ordered Ta0.5Nb0.5N (space group Pmm2, orthorhombic); PET-MAD-S 1.6 (machine-learned potential); lowest zone-center optical phonon frequency (negative if imaginary): 85.31 cm-1
ZrBeB (space group I41md); r²SCAN; crystallographic density Dx: 5.24 g/cm³; E_hull (compound itself excluded from the hull): 31 meV per atom; cohesion energy: 5.85 eV atom⁻¹; total density of states (TDOS) at EF: 0.40 per eV per atom
Cr3B4 (space group Immm, orthorhombic); r²SCAN; crystallographic density Dx: 5.90 g/cm³; E_hull (compound itself excluded from the hull): 21 meV per atom; cohesion energy: 5.40 eV atom⁻¹; total density of states (TDOS) at EF: 0.51 per eV per atom [measured: density = 5.76 g/cm³ (theoretical density)]
sodium tetrabromogallate (NaGaBr4) (space group I4_1/a, tetragonal); r2SCAN+rVV10; lowest optical phonon frequency: 33 cm-1; top of the phonon spectrum at Γ with the LO–TO correction applied: 291 cm-1; ν(Na) for oscillation in unison with its own images: 110 cm-1
ceria (ceric oxide), biaxially strained by -1% in the (001) plane; r²SCAN; volume: 13 Å³ per atom [measured: unstrained CeO2 (Fm-3m): volume = 13.18 Å³/atom (298 K, diffraction)]
zincblende zinc monosulfide; PBE; volume: 20 Å³ per atom [measured: volume = 19.78 Å³/atom (diffraction)]
copper alloyed with 0.39% zirconium and having 30 nm grains with Σ5(310) boundaries; PBE activation and segregation energies in a Korhonen-type stress, solute and void model; log₁₀ of the time to failure in hours: 6.26
barium tellurite (BaTeO3) (space group R3c, rhombohedral); HSE06; E_form: -1.9 eV atom⁻¹
Ni3SrO6 (space group R3, rhombohedral); r2SCAN+rVV10; crystallographic density Dx: 5.85 g/cm³; E_hull (compound itself excluded from the hull): 134 meV per atom; cohesion energy: 4.81 eV atom⁻¹
AlRu2Nb (space group P4/mmm, tetragonal); PBEsol; lowest zone-center optical phonon frequency (negative if imaginary): 156.9 cm-1; phonon-limited basal-plane resistivity at 300 K: 10.48 μΩ·cm; phonon contribution to the c-axis resistivity at 300 K: 29.16 μΩ·cm; electron-phonon interaction constant lambda: 0.272; electron MFP at 300 K: 23.07 nm
AuMgSb (space group F-43m, cubic); PBEsol; a-axis length: 6.451 angstrom; crystallographic density Dx: 8.487 g/cm³; avg. NN distance rNN: 2.793 angstrom; average bond length from Au to its 8 closest atoms: 2.793 angstrom
β-chromium orthophosphate, double counting: following, kelvin: 600; PBEsol+DMFT at 600 K; magnetic-ion share of the DMFT DOS at the gap edge where that share is smaller (0 if gapless or if a wide band sets the gap): 78 %; mean persistent Cr moment (DMFT): 3.0 μ_B
InAuLa2 (space group Fm-3m, cubic); r²SCAN; E_form: -0.7 eV atom⁻¹
zincblende indium monoarsenide (space group F-43m, cubic), at 3 GPa; PET-OMAD-S (machine-learned potential) (remark: without LO-TO splitting); top zone-centre optical mode: 223 cm-1 [measured: InAs (F-43m) at ambient pressure: highest zone-centre phonon = 214.8 cm⁻¹]
Ga3Mo2B2 (space group Cmmm, orthorhombic); r²SCAN; crystallographic density Dx: 8.26 g/cm³; E_hull (compound itself excluded from the hull): 177 meV per atom; cohesion energy: 4.73 eV atom⁻¹; total density of states (TDOS) at EF: 0.39 per eV per atom
CmPS (space group Pnma, orthorhombic); r2SCAN+rVV10; crystallographic density Dx: 8.42 g/cm³; E_hull (compound itself excluded from the hull): 24 meV per atom; cohesion energy: 5.29 eV atom⁻¹; total density of states (TDOS) at EF: 0.00 per eV per atom
Cs2RbSbO3 (space group P213), temperature: 300; Boltzmann equation in r2SCAN; directionally averaged lattice contribution to the thermal conductivity at 300 K (DFT, r2SCAN): 0.68 W/(m·K); lowest directional κL at 300 K (r2SCAN, phonon BTE): 0.68 W/(m·K); κL anisotropy (max/min) at 300 K from the r²SCAN phonon BTE: 1.00; mean relative spectral width of the phonon modes at 300 K from Boltzmann transport theory at the r²SCAN level: 6.7 %; fractional contribution of intermode tunnelling to κph at T = 300 K from the phonon Boltzmann equation in r2SCAN: 28 %
Ruddlesden-Popper Ba2SnO4 (space group I4/mmm), +1.6% uniaxial strain along [001]; PBEsol (remark: without LO-TO splitting); top zone-centre optical mode: 621 cm-1
cobaltous chloride (CoCl2) (space group Pnnm, orthorhombic); HSE06; theoretical energy gap: 3.8 eV [measured: CoCl2 (R-3m): optical gap = 3.35 eV (single crystal, charge-transfer absorption edge)]
NaTe (space group P21/c); r2SCAN+rVV10; K0: 24 GPa
B4Se3S3 (space group P63/m); r2SCAN+rVV10; crystallographic density Dx: 2.71 g/cm³; E_hull (compound itself excluded from the hull): 55 meV per atom; cohesion energy: 4.54 eV atom⁻¹
UBaNa2OS4 (space group Imm2, orthorhombic); r²SCAN; theoretical energy gap: 0.8 eV
ordered Hf0.5Ti0.5N (space group P-6m2, hexagonal); PBEsol; a-axis length: 3.030 angstrom; length of lattice vector c: 5.229 angstrom; crystallographic density Dx: 10.16 g/cm³; avg. NN distance rNN: 2.168 angstrom
BaClI (space group P4/nmm, tetragonal); PBEsol; polycrystalline shear modulus in the Voigt-Reuss-Hill approximation: 13.26 GPa; VRH Young's modulus: 34.54 GPa; second-order elastic constant C11: 43.79 GPa; second-order elastic constant C12: 19.08 GPa; second-order elastic constant C13: 22.07 GPa
strontium niobium oxynitride (SrNbO2N) (space group Ima2, orthorhombic); HSE06; theoretical minimum direct band gap: 2.64 eV [measured: SrNbO2N (perovskite, I4/mcm): band gap = 1.8 eV (powder, UV-vis diffuse reflectance spectroscopy)]
HgK6Se4 (space group P6_3mc, hexagonal); r2SCAN+rVV10, harmonic; highest r2SCAN phonon frequency: 190 cm-1; frequency of the most unstable phonon mode from r2SCAN (negative, or 0 if all modes are stable): 0 cm-1; lowest zone-center optical phonon frequency from r2SCAN (imaginary modes shown as negative): 41 cm-1; potassium phonon band centre ωav (r2SCAN): 111 cm-1; single-axis r.m.s. atomic displacement √⟨u²⟩ of K at T = 0 K (r2SCAN meta-GGA): 0.0679 angstrom; vdW-corrected r2SCAN mean force constant ⟨k⟩ of K atoms: 31 N/m
zinc-blende BP (space group F-43m), -0.5% uniaxial strain along [110]; WC; theoretical energy gap: 1.1 eV [measured: unstrained BP (zinc blende, F-43m): band gap = 2.0 eV]
ordered Hf1.5Ti0.5NbN3 (space group C2/m, monoclinic); PET-OMAD-S (machine-learned potential); E_form: -1.7 eV atom⁻¹
InBPSb (space group R3m); PBEsol on HSE06 bands + SOC; basal-plane hole mobility at 300 K: 1174 cm²/(V s); μh,c (300 K): 340.3 cm²/(V s); mean in-plane hole mobility at 300 K (plane of strain): 1174 cm²/(V s); hole mobility perpendicular to the strained plane at 300 K: 340.3 cm²/(V s)
Fr2PoI4Br2 (space group I4/mmm, tetragonal); r2SCAN+rVV10; crystallographic density Dx: 5.62 g/cm³; E_hull (compound itself excluded from the hull): 8 meV per atom
AuPdTbGe (space group Pna2_1, orthorhombic); PBE (remark: 4f moments left out); total magnetic moment per atom: 0.0 Bohr magnetons per atom
Ag3TeI (space group Pmm2, orthorhombic); PBE; crystallographic density Dx: 6.23 g/cm³; E_hull (compound itself excluded from the hull): 74 meV per atom; cohesion energy: 2.33 eV atom⁻¹